| Crystal | Space group | System | experiment | Method | Volume [Å³/atom] |
|---|---|---|---|---|---|
| Sb | I-43d, no. 220 | - | Sb (R-3m): volume = 29.99 Å³/atom (78 K, diffraction) | DFT-PBE | 28 |
| 4H-Ag | P63/mmc | at 7.5 GPa | Ag (P63/mmc) at ambient pressure: volume = 18.04 Å³/atom (diffraction) | PBE+rVV10L | 16 |
| ZrCCl8 | P-1 | no spin | - | r2SCAN+rVV10 | 26 |
| NaW2O6 | P4/mmm, no. 123 | - | - | DFT-HSE06 | 12 |